Calculated properties

AgAl2F8Tl (space group I4/mmm)
functional: GW (G0W0 from PBE)
calculated bandgap: 5.74 eV

B4YZr (space group Pmmm)
functional: PBEsol
longitudinal wave velocity of the polycrystalline aggregate: 9.165 km/s
polycrystalline transverse sound velocity: 5.953 km/s
Θ_D (elastic): 876.6 K

Al4AuCu (space group I4_1/amd)
functional: r2SCAN
average volume per atom: 16.9 Å3/atom

UPt2AlSi (space group P4/nmm)
functional: r2SCAN
net spin moment: 0.00 μB/atom

L12 Cu3Pt, +1.2% uniaxial strain along [001]
functional: MEAM (force field)
strain energy: 0.450 meV atom⁻¹
uniaxial stress (tension positive): 0.963 GPa

LiLuCl2 (space group P63/mmc), no spin
functional: r2SCAN
shear elastic modulus: 30 GPa
Young modulus: 72 GPa

Cs3MnS4 (space group I-43m)
functional: PBE
ΔE_f: -0.92 eV atom⁻¹

RhO2 (space group P42/mnm), on the lattice of IrO2
functional: PBEsol
mean NN distance: 1.952 angstrom
⟨d_NN⟩ (Rh site, 6-fold coordination): 1.976 angstrom

CdHgSe2 (space group P-4m2)
functional: Stillinger-Weber (force field)
min. optical phonon freq. at Γ (imag. as negative): 82.31 1/cm

B2 AgMg (space group Pm-3m)
functional: PET-OMat-S (machine-learned potential)
Voigt–Reuss–Hill shear modulus: 28.20 GPa
Young's modulus (Voigt–Reuss–Hill average): 73.50 GPa
c11: 79.41 GPa
c12: 53.61 GPa
c44: 47.26 GPa
Poisson's ratio (Voigt–Reuss–Hill average): 0.303
expt.: C11 = 84 GPa (B2, single crystal, 298 K), C12 = 56.35 GPa (beta', single crystal, 300 K), C44 = 47.5 GPa (at 300 K, by ultrasonic pulse-echo, on a single crystal)

BC2N (space group R3m)
functional: r2SCAN
average volume per atom: 5.8 Å3/atom

Br3GeNa (space group Cc)
functional: HSE06
calculated bandgap: 2.83 eV